ε-hafnium dihydride (HfH2) (I4/mmm) by PET-OMAD-S (machine-learned potential) => mean coefficient of linear thermal expansion at T = 300 K 5.627 ppm/°C, mode-averaged Grüneisen parameter at T = 300 K 1.318, molar heat capacity at constant pressure and 300 K 30.24 J/(mol K), S at 298.15 K 41.97 J/(mol K)
tetragonal Ru2AlSn (P4/mmm) by PET-OMAD-S (machine-learned potential) => mean coefficient of linear thermal expansion at T = 300 K 9.207 ppm/°C, mode-averaged Grüneisen parameter at T = 300 K 2.107, molar heat capacity at constant pressure and 300 K 94.00 J/(mol K), S at 298.15 K 117.12 J/(mol K)
rock-salt LiCl (Fm-3m) by DFT-PBEsol => mean coefficient of linear thermal expansion at T = 300 K 41.71 ppm/°C, mode-averaged Grüneisen parameter at T = 300 K 1.875, molar heat capacity at constant pressure and 300 K 49.12 J/(mol K), S at 298.15 K 57.76 J/(mol K); vs measured: linear thermal expansion coefficient 43.8 10⁻⁶/K (293 K), Grüneisen parameter 1.821 (rock salt, 295 K, from measured expansion, bulk modulus and Cp, ultrasonic pulse), heat capacity 48 J/(mol K) (298.15 K, evaluated compilation), standard entropy 59.33 J/(mol K) (298.15 K)
rhombohedral CoGa (R-3m) by DFT-r2SCAN => mean coefficient of linear thermal expansion at T = 300 K 11.34 ppm/°C, mode-averaged Grüneisen parameter at T = 300 K 2.031, molar heat capacity at constant pressure and 300 K 47.78 J/(mol K), S at 298.15 K 57.52 J/(mol K)
zinc-blende GaSb (F-43m) by DFT-PBEsol => mean coefficient of linear thermal expansion at T = 300 K 6.407 ppm/°C, mode-averaged Grüneisen parameter at T = 300 K 0.724, molar heat capacity at constant pressure and 300 K 47.78 J/(mol K), S at 298.15 K 77.46 J/(mol K); vs measured: linear thermal expansion coefficient 6.02 10⁻⁶/K (zincblende, 300 K), Grüneisen parameter 0.75 (high-temperature value, thermal expansion), heat capacity 48.5 J/(mol K) (298.15 K), standard entropy 76.1 J/(mol K) (298 K)
tetragonal Al4CuIr (I422) by DFT-PBEsol => mean coefficient of linear thermal expansion at T = 300 K 10.88 ppm/°C, mode-averaged Grüneisen parameter at T = 300 K 1.760, molar heat capacity at constant pressure and 300 K 140.82 J/(mol K), S at 298.15 K 173.70 J/(mol K)
CdSe (Cmc21) by DFT-r2SCAN => mean coefficient of linear thermal expansion at T = 300 K 3.594 ppm/°C, mode-averaged Grüneisen parameter at T = 300 K 0.406, molar heat capacity at constant pressure and 300 K 48.22 J/(mol K), S at 298.15 K 86.56 J/(mol K); vs measured: CdSe (P63mc): linear thermal expansion coefficient 3.8 10⁻⁶/K (300 K); CdSe (hexagonal, P63mc): standard entropy 83.3 J/(mol K) (298 K); CdSe (α, P63mc): heat capacity 49.43 J/(mol K) (298 K)
cubic Hf4GeC3 (Pm-3m) by DFT-PBEsol => mean coefficient of linear thermal expansion at T = 300 K 8.654 ppm/°C, mode-averaged Grüneisen parameter at T = 300 K 2.139, molar heat capacity at constant pressure and 300 K 170.48 J/(mol K), S at 298.15 K 202.64 J/(mol K)
beta-lutetium borate (LuBO3) by DFT-PBEsol => mean coefficient of linear thermal expansion at T = 300 K 2.225 ppm/°C, mode-averaged Grüneisen parameter at T = 300 K 0.407, molar heat capacity at constant pressure and 300 K 82.55 J/(mol K), S at 298.15 K 90.25 J/(mol K); vs measured: linear thermal expansion coefficient -0.33 10⁻⁶/K (in the basal plane, 293 K, high-temperature powder XRD)
Mo (Im-3m) by PET-OMAD-S (machine-learned potential) => mean coefficient of linear thermal expansion at T = 300 K 5.466 ppm/°C, mode-averaged Grüneisen parameter at T = 300 K 1.684, molar heat capacity at constant pressure and 300 K 23.44 J/(mol K), S at 298.15 K 29.01 J/(mol K); vs measured: linear thermal expansion coefficient 5 10⁻⁶/K (298 K), Grüneisen parameter 1.45 (295 K, from tabulated expansion), heat capacity 24.1 J/(mol K) (298.15 K, evaluated compilation), standard entropy 28.66 J/(mol K) (bcc, 298.15 K)
tetragonal ScCuOTe (P4/nmm) by DFT-r2SCAN => mean coefficient of linear thermal expansion at T = 300 K 16.41 ppm/°C, CTE perpendicular to c at 300 K 18.09 ppm/°C, linear thermal expansivity along c at 300 K 13.03 ppm/°C, mode-averaged Grüneisen parameter at T = 300 K 2.015, molar heat capacity at constant pressure and 300 K 91.68 J/(mol K), S at 298.15 K 127.60 J/(mol K)
orthorhombic HfScNi4Si4 (Cmmm) by PET-OMAD-S (machine-learned potential) => mean coefficient of linear thermal expansion at T = 300 K 10.71 ppm/°C, mode-averaged Grüneisen parameter at T = 300 K 1.906, molar heat capacity at constant pressure and 300 K 221.6 J/(mol K), S at 298.15 K 253.5 J/(mol K)
α-silver aluminum oxide (AgAlO2) by PET-OMAD-S (machine-learned potential) => mean coefficient of linear thermal expansion at T = 300 K 7.531 ppm/°C, mode-averaged Grüneisen parameter at T = 300 K 1.307, molar heat capacity at constant pressure and 300 K 74.72 J/(mol K), S at 298.15 K 72.20 J/(mol K)
cubic mercury(II) fluoride (HgF2) (Fm-3m) by DFT-PBEsol (remark: doubtful) => mean coefficient of linear thermal expansion at T = 300 K 25.75 ppm/°C, mode-averaged Grüneisen parameter at T = 300 K 2.914, molar heat capacity at constant pressure and 300 K 74.04 J/(mol K)
fluorite-type platinum dialuminide (PtAl2) (Fm-3m) by DFT-r2SCAN => mean coefficient of linear thermal expansion at T = 300 K 7.957 ppm/°C, mode-averaged Grüneisen parameter at T = 300 K 1.543, molar heat capacity at constant pressure and 300 K 69.51 J/(mol K), S at 298.15 K 87.06 J/(mol K)
trigonal Ti2NbIr9 (P-3m1) by DFT-PBEsol => mean coefficient of linear thermal expansion at T = 300 K 6.268 ppm/°C, mode-averaged Grüneisen parameter at T = 300 K 2.266, molar heat capacity at constant pressure and 300 K 291.4 J/(mol K), S at 298.15 K 391.8 J/(mol K)